DFT results

r2SCAN gives Ga8AuPd2 (C2/m) an average volume per atom of 16.4 Å^3/atom.
HSE06 predicts that IrV (Pmma) has an average volume per atom of 13.5 Å^3/atom. Experiment gives IrV (P4/mmm) a volume of 13.79 Å³/atom (diffraction).
MACE-MPA-0+D3(BJ) (machine-learned potential) gives ZnAg2SiO4 (I-4) an average volume per atom of 13.2 Å^3/atom. As measured, ZnAg2SiO4 (Pc) has a volume of 12.98 Å³/atom (diffraction).
PBEsol gives CrWV4 (P4/mmm) an average volume per atom of 13.1 Å^3/atom.
r2SCAN predicts that AgLa4GeN (Cmcm) has an average volume per atom of 27.9 Å^3/atom.
SevenNet-0 (machine-learned potential) predicts that manganese aluminium boride MAB phase ((100) plane strained biaxially by +1.2%) has an average volume per atom of 9.2 Å^3/atom. As measured, unstrained Mn2AlB2 (Cmmm) has a volume of 9.35 Å³/atom (diffraction).
PBEsol predicts that In2GeTe (I-42d) (+0.8% biaxial strain in the (001) plane) has an average volume per atom of 32.5 Å^3/atom.
PBEsol predicts that NbZr3N2 (Amm2) has an average volume per atom of 15.1 Å^3/atom.
r²SCAN+U predicts that TaCrBa2O6 (P6_3/mmc) has an average volume per atom of 13.5 Å^3/atom.
r2SCAN gives Pt2Er (Fd-3m) an average volume per atom of 18.3 Å^3/atom. Experimentally, it has a volume of 18.11 Å³/atom (diffraction).
AM05 gives AlNi6Zr (P4/mmm) an average volume per atom of 11.7 Å^3/atom.
r²SCAN+rVV10 predicts that PuRb2I4Cl2 (P-1) has an average volume per atom of 38.9 Å^3/atom.
r2SCAN predicts that lanthanum pyrosilicate (P2_1/c) has an average volume per atom of 14.5 Å^3/atom. Measurements on La2Si2O7 (P-1) find a volume of 13.17 Å³/atom (diffraction).
r2SCAN gives MoSrBa2O6 (C2/m) an average volume per atom of 15.8 Å^3/atom.
r²SCAN+U+rVV10 predicts that TiFrI3 (C2/m) has an average volume per atom of 40.6 Å^3/atom.
r2SCAN predicts that Cu2NiSc3 (Cmmm) ((001) plane strained biaxially by +1.5%) has an average volume per atom of 16.7 Å^3/atom.